Simulation summary

Pt₅NiGe₃ [Amm2] by DFT-PBEsol -> V/N 14.7 Å³ per atom
Ba₂InAs₂F [P4₂/mcm] by r2SCAN+rVV10 -> V/N 28.7 Å³ per atom
K₃H₂F [Immm], at 1.5 GPa by SG4 -> V/N 19.6 Å³ per atom
CaH2 [Fm-3m], -0.5% biaxial strain in the (001) plane by r2SCAN0 -> V/N 13.2 Å³ per atom [observed: unstrained CaH2 (Pnma): volume 11.98 Å³/atom (diffraction)]